First-principles data

With DFT-r2SCAN, we obtain for Heusler Ni2MnIn a spin contribution to the Ni magnetic moment of 0.55 μ_B. In experiments on it, the ordered moment is 0.2 μB (for Ni, 50 K, neutron powder diffraction).